First-principles data

According to HSE06, SrMg2Sb2 in I4/mmm (on the lattice of SrMg2Bi2) has a computed E_gap of 0.8 eV.
At the r2SCAN+U level, CaZnMnF6 in P-31c shows a me* (DOS) of 0.54 m₀, a conduction-band effective DOS at 300 K of 9.9e+18 cm^-3, a ΔE to next CB (same spin) of 1.71 eV, an effective mass of holes of 31 m₀, a valence-band density-of-states effective mass of 31 m₀ and an effective density of states in the valence band at 300 K of 4.4e+21 cm^-3.
According to r²SCAN, Pd2CuAl in I4/mmm has a volume of 14 Å³ per atom.
At the r2SCAN+rVV10 level, CsCl-type YbPd(110)/cubic PbS(110) (remark: this method failed a lab check: work of separation) shows a work of interfacial separation of 1.52 J m⁻².
According to r²SCAN, NaSr4SiS4 in I-4 has a computed E_gap of 2.1 eV.
According to r2SCAN+U, V4O7 in P-1 has a volume of 10 Å³ per atom. As measured, it has a volume of 9.82 Å³/atom (diffraction).
According to r²SCAN, kappa-phase Hf9Mo4B has a density of states at the Fermi level with spin-orbit coupling of 0.58 per eV per atom.
According to r2SCAN+D3(BJ), a sheet of RhSbSe4 in C2/m (3 layers) has a cleavage energy Ecl of 0.4 J m⁻².
At the r²SCAN level, Th3Ge2 in P4/mbm shows a F_vib(50 K) of 19 meV/atom, a F_vib(100 K) of 13 meV/atom, a F_vib(200 K) of -14 meV/atom, a F_vib(298 K) of -54 meV/atom, a F_vib(600 K) of -218 meV/atom and a F_vib(1000 K) of -496 meV/atom.
At the r²SCAN level, iridium-193 Mössbauer spectra of Ca2Ir3CuSi4 in P-4m2 shows an average isomer shift relative to Ir metal of 1.27 mm/s.
According to r2SCAN shifted to the HSE06 gap, Rb3Sr2PuO6 in C2/m has an E_onset (direct absorption, α = 1/μm) of 3.87 eV, a computed excess of the optical onset over the energy gap of 0.77 eV, an E_onset (direct absorption, α = 10/μm) of 5.18 eV, an optical absorption coefficient for vertical transitions at a wavelength of 589 nm of 0.00 per μm and a η_max of an ideal 0.5 μm thick solar cell (direct transitions only) of 0.3 %.
According to r²SCAN, V3MoRh2 in Cmmm has an average V Bader charge of 0.98 e, an average Mo Bader charge of -0.50 e and an average Rh Bader charge of -1.23 e.
At the r²SCAN level, bismuth dissolved at low concentration in Mo2C in P-31m (remark: it replaces Mo) shows an enthalpy of solution at saturation of 4.98 eV and a volume change ΔV of 10.0 Å³ per solute atom.
At the r²SCAN level, ScNiRuAl in Pmmm shows an Al 3p orbital occupancy per atom of 2.3 and an occupied Al 3p band center relative to the Fermi level of -3.33 eV.
At the SevenNet-0 (machine-learned potential) level, SrNiPdGaSi in Pma2 (2 + 2 superlattice) shows a G_VRH of 20.96 GPa, a Young's modulus (Voigt–Reuss–Hill average) of 58.08 GPa, a Poisson's ratio (Voigt–Reuss–Hill average) of 0.385, a longitudinal wave velocity of the polycrystalline aggregate of 4.209 km s⁻¹, a vt (polycrystal) of 1.819 km s⁻¹ and a Debye temperature ΘD from the average sound velocity of 231.9 K.
At the r2SCAN+rVV10 level, Sr3Au2Sb2 in C2/m shows an interband imaginary permittivity ε″ at 3 eV of 7.5 and an interband imaginary permittivity ε″ at 5 eV of 6.1.
According to r2SCAN with HSE06 band edges, the point defect V_Na in Suzuki-type Na6CdCl8 (in the growth that favours it most) (remark: further charges may be stable) has an E_f(q = +1, EF = E_VBM) of 1.91 eV, an E_f(q = 0, EF = E_VBM) of 1.61 eV and an E_f(q = -1, EF = E_VBM) of 3.30 eV.
According to r²SCAN, the (21-30) surface of BaAg5 in P6/mmm has a surface energy σ of 0.8 J m⁻².
At the r²SCAN level, S on O's site next to interstitial Na in alpha-quartz SiO2 in P3221 (remark: S_O–Na_i(+3) may not be converged; the host may rearrange around S_O–Na_i(+3)) shows a charge-state transition level (+3/0) referenced to the VBM of 1.35 eV.
According to r2SCAN+rVV10, Ta(O2)F5 in Imm2 has an EFG Vzz (Ta) of 60.2 ×10²¹ V/m², an EFG asymmetry (Ta) of 0.01, an abs(CQ) for Ta of 4613 MHz and a highest NQR transition frequency for Ta of 988 MHz.
At the HSE12 level, GaTe in Fmm2 shows a computed minimum direct band gap of 1.764 eV. As measured, GaTe (P63/mmc) has a smallest direct gap of 1.45 eV (film, optical transmission).
According to PBEsol, IrAsTe in Pmn21 has a lowest optical phonon frequency at Γ (imaginary shown as negative) of 95.56 1/cm.
According to r²SCAN, La2Zn15Al2 in R-3m has a shear modulus G of 63.7 GPa, a Young's modulus (Y) of 154 GPa, a Poisson's ratio ν of 0.21, a crystallographic density Dx of 6.99 g cm⁻³, a bulk modulus (K) of 88.4 GPa and an A^U of 0.01.
At the r2SCAN+rVV10 with HSE06 band edges level, a film of hexagonal Dy(0001) on rhombohedral RbErS2(10-14) (remark: this method failed a lab check: a barrier's change between two metals on one substrate; 4f levels left out) shows an electron injection barrier of 0.187 eV and a hole injection barrier of 2.98 eV.
At the r2SCAN+rVV10 level, C24H28N4O14 in P1 shows an energy above the ground-state hull of 219 meV/atom, a cohesive energy Ec of 4.87 eV atom⁻¹ and a crystallographic density Dx of 1.65 g cm⁻³.
At the r²SCAN level, LaRuIr2Ga4 in R-3m shows an EFG asymmetry (La) of 0.00, an EFG Vzz (Ru) of -3.29 ×10²¹ V/m² and an EFG asymmetry (Ru) of 0.00.
At the r²SCAN level, La6CoIr2Pt in R3 shows an interband imaginary permittivity ε″ at 3 eV of 13 and an interband imaginary permittivity ε″ at 5 eV of 7.4.
According to r2SCAN+rVV10, As3Se2 in R-3m has a volume of 22 Å³ per atom.
At the PBEsol level, Mg6Rh2Pt in P-3m1 (-2% biaxial strain in the (0001) plane) shows an average DOS within approximately ±0.2 eV of the Fermi level of 0.287 states/eV per atom, an energy relative to the unstrained structure of 8.666 meV/atom and a mean in-plane stress σ∥ (positive = tensile) of -4.367 GPa.
According to r2SCAN+rVV10, Sr3SbAs2 in P-62m has a density of states at the Fermi level with spin-orbit coupling of 0.019 per eV per atom.
According to PET-OMat-S (machine-learned potential), HfPdCuSn2 in I-4m2 (remark: without LO-TO splitting) has a highest-frequency Γ mode without LO–TO splitting of 213 1/cm.
At the r²SCAN level, InGa5Sb4As2 in P1 shows a crystallographic density Dx of 5.503 g cm⁻³, a mean NN distance of 2.545 angstrom, a cell length a of 7.402 angstrom, a lattice constant b of 7.404 angstrom, a unit cell dimension c of 7.408 angstrom and an average of the 4 shortest interatomic distances from the Sb site of 2.676 angstrom.